First-principles data

DFT-r2SCAN predicts that AlB2-type niobium diboride has a volume of 9.2 Å³/atom. DFT-r2SCAN predicts that La9YMg2 [P4/mmm, tetragonal] has a volume of 35.0 Å³/atom. DFT-PBEsol predicts that Co2Hf3Si4 [C2/m, monoclinic] has a volume of 14.7 Å³/atom. AM05 gives MgCd2S3 [P-3m1, trigonal] a volume of 19.1 Å³/atom. DFT-r2SCAN predicts that Rb3NaOs2O8 [P-3m1, trigonal] has a volume of 18.1 Å³/atom. DFT-r2SCAN gives CdZn4O5 [I-4m2, tetragonal] a volume of 12.6 Å³/atom. DFT-r2SCAN predicts that Co2HfGe [Pnma, orthorhombic] has a volume of 14.1 Å³/atom. DFT-r2SCAN gives Cs3RbMg4Bi4 [I4mm, tetragonal] a volume of 38.1 Å³/atom. DFT-r2SCAN predicts that Ba4ZnCd [P4/mmm] (1 + 1 superlattice) has a volume of 45.6 Å³/atom. DFT-r2SCAN gives Ba5Al5Ge [P-6m2, hexagonal] a volume of 31.5 Å³/atom. Experiment gives NbNi3 (Pmmn) a volume of 12.32 Å³/atom (diffraction). DFT-r2SCAN gives δ-NbNi3 a volume of 12.0 Å³/atom. DFT-r2SCAN predicts that Pd3Cu2Au3 [Immm, orthorhombic] has a volume of 15.0 Å³/atom. MACE-MPA-0 (machine-learned potential) gives Rb2LiInBr2Cl4 [P-1] a volume of 31.3 Å³/atom. r²SCAN+rVV10 gives NiVTe2 [Pmna, orthorhombic] a volume of 21.9 Å³/atom. DFT-r2SCAN predicts that V5NiPt4 [P4/mmm, tetragonal] has a volume of 13.8 Å³/atom. DFT-r2SCAN predicts that Y5Zn2In [I4/mcm, tetragonal] has a volume of 26.7 Å³/atom.